Computed values

* Ni₃O₄ [#65]: r2SCANh computed direct gap Eg^dir 1.78 eV, ρ 5.84 g/cc
* NaIn₃ [#221]: PBE heat of formation -0.10 eV per atom
* antifluorite Na₂S, (110) biaxial strain, ε = -3%: PBEsol ρ 1.969 g/cc, mean distance to the closest neighbouring atom 2.746 angstrom, shortest center-to-vertex distance in the S coordination polyhedron 2.746 angstrom, d_max from S to its first coordination shell 2.808 angstrom, (110) out-of-plane strain 2.044 % [experiment: unstrained Na2S (C1, Fm-3m): density = 1.856 g/cm³]
* hexagonal Na₃P [#194], (0001) biaxial strain, ε = +2%: PET-MAD-S 1.6 (machine-learned potential) softest optical mode frequency at q = 0 (negative if unstable) -42.73 1/cm
* LuMoC₂ [#62]: PBEsol, at 300 K with vibrations mean atomic volume at room temperature from the PBEsol functional with lattice vibrations 12.14 Å3/atom
* Ba₂FeO₃ [#71]: r2SCAN+U V/N 17.6 Å3/atom
* zinc-blende GaP [#216], (001)-plane biaxial strain: +2.4%, cell clamped out of plane: GW (G0W0 from PBE) computed direct band gap 2.247 eV [experiment: unstrained GaP (zincblende, F-43m): smallest direct gap = 2.78 eV (300 K, at zone centre)]
* LiNiAs [#62]: r2SCAN heat of formation -0.39 eV per atom
* In [I4/mmm]: PBEsol V/N 25.6 Å3/atom [experiment: volume = 25.49 Å³/atom (diffraction)]
* Rb₅K₅Cd₃O₈ [#8]: DD-r2SCANH with spin-orbit coupling computed electronic band gap 3.70 eV
* Th₃Ni₃Sn₄ [#220]: r2SCAN V/N 22.5 Å3/atom
* Li5Si3B5O16 [P-4]: HSE06 computed electronic band gap 8.14 eV
* Gd₂Ni₂In [#65]: r2SCAN bulk elastic modulus 81 GPa
* AgTi₂S₄ [#15]: r2SCAN ρ 4.13 g/cc, E_compound − E_competing phases 19 meV/atom, cohesive energy Ec 4.71 eV per atom, N(EF) 0.49 per eV per atom
* Zr2NiPt [Amm2]: r2SCAN ρ 10.07 g/cc, E_compound − E_competing phases 14 meV/atom, cohesive energy Ec 6.25 eV per atom, N(EF) 0.46 per eV per atom
* La₃Ge₂Cl [#71]: r2SCAN, harmonic mean force constant of Ge (r2SCAN) 82 N/m
* Mo₂AlN [#194]: r2SCAN heat of formation -0.28 eV per atom
* K₂Mg₂O₃ [#14]: the Bethe-Salpeter equation (on r2SCAN's bands, from G0W0's gap) computed energy of the lowest optically active exciton (with Eg from G0W0) 5.17 eV
* hcp Hf [#194], (0001)-plane biaxial strain: +2%, cell clamped out of plane: AM05 N(E) within ~0.2 eV of EF 0.785 states/eV per atom, mean carrier speed at the Fermi energy 4.046 10⁵ m/s, strain energy 13.64 meV/atom, avg. in-plane stress (+ = tension) 4.952 GPa
* CaAlSiH [#156], (0001) biaxial strain, ε = -3%: PET-OMAD-S (machine-learned potential) V/N 16.2 Å3/atom
* LiMoCl₄ [#10]: r2SCAN+rVV10 total magnetic moment per atom 0.00 μB per atom
* Li₂WO₄(IV): r2SCAN ρ 6.19 g/cc, E_compound − E_competing phases 26 meV/atom, cohesive energy Ec 5.61 eV per atom
* wurtzite ZnS [P63mc]: r2SCAN V/N 19.6 Å3/atom [experiment: volume = 19.81 Å³/atom (diffraction)]
* BaAlSi [#187]: r2SCAN N(E) within ~0.2 eV of EF 0.477 states/eV per atom, mean carrier speed at the Fermi energy 4.734 10⁵ m/s, Hill shear modulus 40.34 GPa, isotropic Young's modulus in the Voigt–Reuss–Hill (VRH) scheme 95.93 GPa, C11 121.8 GPa, C12 31.47 GPa
* ordered Ge₀.₇₅Si₀.₂₅ [#156], (0001) biaxial strain, ε = -4.5%: PBEsol C44 37.21 GPa, strain energy 56.30 meV/atom, avg. in-plane stress (+ = tension) -9.793 GPa, Poisson's ratio (Hill) 0.289, polycrystalline longitudinal sound velocity 5.790 km/s, aggregate shear-wave velocity VS 3.155 km/s
* LiHfS₂ [#160]: PBEsol V/N 16.7 Å3/atom
* wurtzite CdSe, (0001) biaxial strain, ε = -3%: PET-OMat-S (machine-learned potential) strain energy 13.55 meV/atom, avg. in-plane stress (+ = tension) -2.487 GPa
* La₄Ac [#166]: PBEsol with the coupling to phonons electronic specific heat coefficient γ 82.10 mJ/(mol K²)
* Fe4AsSe7 [R3]: r2SCAN ρ 7.26 g/cc, cohesive energy Ec 3.50 eV per atom
* K₂NbO₃(OH) [#8]: HSE06 computed direct gap Eg^dir 4.15 eV
* InGaTe2, sheet, two layers, parallel, Te over Ga: r2SCAN+D4 interlayer binding energy of the bilayer 0.194 J/m²
* γ-Na₂MoO₄: r2SCAN heat of formation -2.20 eV per atom [experiment: Na2MoO4 (Fd-3m): formation enthalpy = -1466 kJ/mol (298 K)]